Computed values

In the lab, BaSn5 (hexagonal, AlB2-derived variant, P6/mmm) shows a Debye temperature of 182.5 K (single crystal, calorimetric, relaxation heat capacity). Within r2SCAN meta-GGA, BaSn$_5$ (space group Immm, No. 71) (remark: metallic, and in good metals electrons carry most of the heat) is found to have a bulk modulus divided by modulus of rigidity of 1.87, a longitudinal speed of sound of 3.30 km/s, a transverse speed of sound of 1.85 km/s, an average sound speed v$_{avg}$ of 2.05 km/s, a Debye temp. of 195 K and a κ$_{ph}$,min of 0.39 W/(m K).

The (100) surface of C15 CaPd2 (space group Fd-3m) (ending in half a plane of Ca over 2 Pd) was studied in r2SCAN meta-GGA, where its E$_{surf}$ equals 1.23 J/m².

LiFeAs$_2$O$_7$ (space group C2, No. 5) was studied in r2SCAN+U, where its average frequency weighted by the Li partial VDOS equals 277 cm-1, its average frequency weighted by the Fe partial VDOS equals 253 cm-1, its average frequency weighted by the As partial VDOS equals 327 cm-1 and its average frequency weighted by the O partial VDOS equals 464 cm-1.

Within r2SCAN+rVV10, IrTeSe$_4$ (space group C2/m, No. 12) is found to have a mean interband ε″ (800–2500 nm) of 17.

Within r2SCAN+U, TiTaO$_4$ (space group Pc, No. 7) is found to have an electron effective mass along the b axis of 1.3 m0, an effective electron mass at 2° to the [101] direction of 1.6 m0 and an effective electron mass at 6° to the [10$\bar{1}$] direction of 10 m0.

Within r2SCAN meta-GGA, Fe$_8$AuAl (space group R3m, No. 160) is found to have a volume per atom of 12.5 Å^3/atom.

C15 TiCr$_2$ (-1.5% (001) biaxial strain) was studied in r2SCAN meta-GGA, where its lowest optical-branch frequency at the BZ center (negative for an imaginary mode) equals 234.6 cm-1.

Within r2SCAN meta-GGA, zirconium(IV) molybdate (space group C2/m, No. 12) is found to have a VBM shift per unit temperature at 300 K excluding lattice expansion of 0.53 meV/K, a zero-point renormalization of the valence band maximum at fixed lattice parameters of 326 meV and a valence band edge shift at 300 K (fixed lattice) of 423 meV.

Measurements on MgSnO3 (phase not stated) find an optical gap of 3.38 eV (film, direct allowed, spray-deposited from 1:1 Mg:Sn solution, annealed at 500 C, Tauc plot). magnesium metastannate (space group P2$_1$/m, No. 11) (uniaxial ε_[010] = -2.4%, ε$_⊥$ = 0) was studied in DFT (PBEsol), where its theoretical band gap E$_g$ equals 2.51 eV.

The (100) surface of PbPo (space group Fm-3m) was studied in r2SCAN+rVV10, where its surface semilocal EA equals 4.08 eV and its surface semilocal IP equals 4.53 eV.

FrBiBr$_6$ (space group R$\bar{3}$, No. 148) was studied in r2SCAN+SOC, where its formation energy per atom equals -0.91 eV atom⁻¹.

Within r2SCAN+D3, LaCuOS (space group P4/nmm) is found to have a formation energy per atom of -2.29 eV atom⁻¹.

Within GFN1-xTB (tight binding), Ga$_2$AlBP$_4$ (space group P3m1, No. 156) is found to have a lowest optical-branch frequency at the BZ center (negative for an imaginary mode) of 64.46 cm-1.

Within r2SCAN+rVV10, monoclinic Nb$_2$Se(100)/cubic SiC$_2$N$_4$(110) is found to have a shortest distance across the interface of 2.06 Å and an interface dipole barrier of 0.01 eV.

Within PET-OMAD-S (machine-learned potential), ordered In$_{0.4}$Al$_{0.6}$As$_{0.2}$Sb$_{0.8}$ (space group R3m, No. 160) is found to have a bulk elastic modulus of 48 GPa.

Within r2SCAN+rVV10 shifted to the HSE06 gap, PtP2S6 (space group R3) is found to have a theoretical energy difference ΔE (absorption onset minus band gap) of 0.12 eV, a direct absorption onset at α = 10 μm⁻¹ of 2.26 eV, an optical absorption coefficient for vertical transitions at a wavelength of 589 nm of 0.00 per μm and a maximum theoretical PV efficiency for a 0.5-micrometer-thick absorber (direct absorption only) of 17.0 %.

RbAgFeF$_6$ (space group Cccm, No. 66) was studied in r2SCAN+U, where its bulk elastic modulus equals 62 GPa.

Within r2SCAN+U+rVV10, MnSnGe$_2$Br$_8$ (space group P$\bar{1}$, No. 2) is found to have a magnetic moment per atom of 0.00 μ_B/atom.

La3Hf2O4N3 (space group Imm2) was studied in r2SCAN meta-GGA, where its electron effective mass along the b axis equals 0.67 m0, its m$_e$*[100] equals 1.4 m0 and its electron effective mass along [001] equals 4.3 m0.

ordered Zr$_{0.5}$Ti$_{0.5}$O$_2$ (space group P2/c, No. 13) was studied in r2SCAN meta-GGA, where its magnetic moment per atom equals 0.00 μ_B/atom.

Within HSE06 hybrid DFT, RbHfF$_5$ (space group Cmce, No. 64) is found to have a high-frequency relative permittivity of 2.22, a refractive index of 1.49, a n$_{max}$ − n$_{min}$ of 0.015, a reflectance in the transparent region below the gap of 0.039 and a clamped-ion polarisability of 7.21 Å³ per formula unit.

Within r2SCAN+rVV10, PdSn2Cl6 (space group P21/c) is found to have an energy above the convex hull of 44 meV/atom, an E$_{coh}$ per atom of 3.18 eV atom⁻¹, a calculated density of 4.10 g/cc and a SOC-corrected formation energy of -1.039 eV atom⁻¹.

GaAl2Te3 (space group C2/m) was studied in r2SCAN+rVV10, where its bulk modulus divided by modulus of rigidity equals 1.66, its longitudinal speed of sound equals 2.99 km/s, its transverse speed of sound equals 1.73 km/s, its average sound speed v$_{avg}$ equals 1.92 km/s, its Debye temp. equals 182 K and its κ$_{ph}$,min equals 0.36 W/(m K).

Within r2SCAN + spin-orbit coupling, Y$_2$MnCo$_3$ (space group P6$_3$/mmc, No. 194) is found to have a magnetic anisotropy constant K of 0.66 MJ/m³, an E$_{MAE}$ of 0.10 meV per magnetic atom, a magnetocrystalline anisotropy field μ₀H_A of 2.1 T, a magnetic hardness parameter √(K/(μ₀M_s²)) of 1.13, a theoretical limit of the magnetic energy product (BH)_max of 129 kJ/m³ and a total spin magnetisation (μ₀M_spin) of 0.81 T.